Values from experiment

- Mn2Sb3ClO6 (P2/c, 48 atoms per cell, 293 K, diffraction): unit-cell volume (experimental) 811.6 Å³
- MnN (I4/mmm, 4 atoms per cell, synchrotron powder X-ray diffraction): unit-cell volume (experimental) 37.42 Å³
- SiO2 (α-quartz, P3121, 9 atoms per cell): unit-cell volume (experimental) 113 Å³
- HoS (Fm-3m, Z = 4, diffraction): unit-cell volume (experimental) 163.2 Å³
- BiCuTeO (tetragonal layered, P4/nmm, Z = 2, XRD refinement): unit-cell volume (experimental) 155.2 Å³
- C (graphite, rhombohedral (β), R-3m, hexagonal axes, 6 atoms per cell): unit-cell volume (experimental) 52.93 Å³
- FeCO3 (R-3c, hexagonal axes, Z = 6, diffraction): unit-cell volume (experimental) 292.6 Å³
- Cs2LiLuCl6 (elpasolite, Fm-3m, 40 atoms per cell): unit-cell volume (experimental) 1128 Å³
- CdI2 (P3m1, 21 atoms per cell, diffraction): unit-cell volume (experimental) 745.1 Å³
- HoTl (CsCl type, Pm-3m, 2 atoms per cell, 298 K): unit-cell volume (experimental) 52.1 Å³
- PtS2 (CdI2 type, P-3m1, Z = 1, single crystal): unit-cell volume (experimental) 54.79 Å³
- TiAl2 (HfGa2 type, I41/amd, Z = 8): unit-cell volume (experimental) 385.1 Å³